We ran Boltzmann equation in PET-MAD, on a structure that the potential relaxed and DFT didn't on KGaSnP2 (space group P63mc) (temperature: 300) and found that its mean lattice thermal conductivity at 300 K by the Boltzmann equation in a learned potential is 7.06 W/(m K), its lattice thermal conductivity in its best direction at 300 K by the Boltzmann equation in a learned potential is 9.38 W/(m K), its lattice thermal conductivity in its worst direction at 300 K by the Boltzmann equation in a learned potential is 2.42 W/(m K), its ratio of the best direction's lattice thermal conductivity to the worst's at 300 K by the Boltzmann equation in a learned potential is 3.87, its mean lattice thermal conductivity with one isotope of each element at 300 K by the Boltzmann equation in a learned potential is 7.37 W/(m K) and its mean width of the phonons, as a share of their frequency, at 300 K by the Boltzmann equation in a learned potential is 1.16 %.
We ran HSE on a (001) film of SrMgZn (about 8 Å thick (on the ordered crystal's own axes), with Eu for the outermost Sr) and found that its calculated band gap is 0.0 eV.
In the lab, CH7N7O4 (Pc) shows a volume of 9.59 Å³/atom (293 K, diffraction). We ran r2SCAN+rVV10 on monoclinic CH7N7O4 (space group Pc, monoclinic) and found that its volume is 9 Å³ per atom.
We ran r2SCAN+rVV10 on Ge3Te2Se (space group P3m1) and found that its volume is 26 Å³ per atom.
When tetragonal Ta3Cr (space group P4/mmm, tetragonal) is calculated with r²SCAN, the elastic constant (C11) is 281 GPa, the elastic constant (C12) is 161 GPa, the elastic constant (C13) is 163 GPa, the elastic constant (C33) is 273 GPa, the elastic constant (C44) is 60.8 GPa and the elastic constant (C66) is 60.0 GPa.
We ran r2SCAN+rVV10 on C2/m CuAl(001) on R-3m CuGaO2(01-12) and found that its shortest distance across is 1.86 Å and its interface dipole is -0.14 eV.
When tetragonal FrLiMgSe2 (space group I-4m2, tetragonal) is calculated with r2SCAN+rVV10, the electrons per atom (filled shells, Se 4p) is 5.4 and the band centre from the valence band top (filled shells, Se 4p) is -1.09 eV.
When the (3 1 0) orthorhombic HfTiN surface (space group Cmmm, orthorhombic) is calculated with r²SCAN, the work function is 3.7 eV.
When the (0 1 0) monoclinic Mg2HfO4 surface (space group C2/m, monoclinic) (8.2 Å thick) is calculated with r²SCAN, the calculated smallest direct gap is 2.206 eV.
When V3Ge (Pm-3n) is measured, the C44 is 69.78 GPa (single crystal, 300 K, ultrasonic pulse technique). When A15 V3Ge (space group Pm-3n, cubic) is calculated with AM05, the elastic constant C33 is 254 GPa, the elastic constant C44 is 60.4 GPa and the elastic constant C66 is 60.4 GPa.
We ran SCAN+rVV10 on the (1 0 0) tetragonal CaAgCuSi2 surface (space group I-4m2, tetragonal) (8.2 Å thick) and found that its calculated band gap is 0.0 eV.
When Mn2GaCrO6 (space group P1) is calculated with HSE, the electronic permittivity is 5.33, the refractive index is 2.31, the birefringence is 0.201, the reflectance below the gap is 0.157 and the electronic polarisability is 14.1 Å³ per formula unit.
We ran r²SCAN on tetragonal LaIrCuSi2 (space group I-4m2, tetragonal) and found that its volume is 17 Å³ per atom.
We ran r²SCAN on orthorhombic ordered In0.5Ga0.5Sn2 (space group Immm, orthorhombic) (remark: elastically unstable) and found that its density is 7.02 g/cm³.
We ran r²SCAN on SrTa2V2O11 (space group Cm) (remark: doubtful) and found that its hole mass (harmonic mean over directions) is 2.785 m_e.
When Ba2NiAuN (space group P4/mmm) is calculated with r²SCAN, the permittivity at 633 nm (ε1) is -1.6 and the permittivity at 633 nm (ε2) is 6.0.
We ran GW (G0W0@HSE06) on monoclinic ordered CuSiAsSe0.25S0.75 (space group Pm, monoclinic) (start: HSE06) and found that its calculated band gap is 1.2 eV.
When orthorhombic Ca3Al2Ge2 (space group Immm, orthorhombic) is calculated with r²SCAN, the plasma frequency is 2.61 eV, the rms Fermi velocity is 5.18 ×10⁵ m/s, the resistivity times mean free path is 38.2 ×10⁻¹⁶ Ω m², the lowest plasma frequency is 0.93 eV, the highest plasma frequency is 3.16 eV and the resistivity times mean free path along best axis is 23.1 ×10⁻¹⁶ Ω m².
When orthorhombic HfNi2Pt (space group Cmcm, orthorhombic) is calculated with r²SCAN, the absorption of a small sphere in water (400 to 700 nm) is 11 μm²/μm³ and the absorption of a small sphere in water (700 to 1350 nm) is 2.6 μm²/μm³.
When monoclinic LaWN3 (space group C2/c, monoclinic) is calculated with r2SCAN+SOC, the valence spin splitting is 0.00 meV, the valence spin splitting coefficient α is 0.00 eV Å, the conduction spin splitting is 0.00 meV and the conduction spin splitting coefficient α is 0.00 eV Å.
We ran r²SCAN on orthorhombic CuAsS2 (space group Pna2_1, orthorhombic) and found that its distance to the next valence band is 0.00 eV.
We ran r2SCAN+rVV10 on a film of TiN (100) [Fm-3m] on Al4C3 (0001) [R-3m] (remark: this method failed a lab check: work of separation) and found that its work of separation is 1.34 J/m².
We ran r²SCAN on rhombohedral DyAl3(BO3)4 (space group R32, rhombohedral) (remark: without LO-TO splitting) and found that its top optical phonon is 1351 cm⁻¹.
We ran r²SCAN on ZnSnF4 (space group P1) and found that its electrons per atom (filled shells, Zn 3d) is 10, its band centre from the valence band top (filled shells, Zn 3d) is -4.21 eV, its electrons per atom (filled shells, Sn 5s) is 1.7, its band centre from the valence band top (filled shells, Sn 5s) is -3.32 eV, its electrons per atom (filled shells, Sn 5p) is 0.9 and its band centre from the valence band top (filled shells, Sn 5p) is -3.47 eV.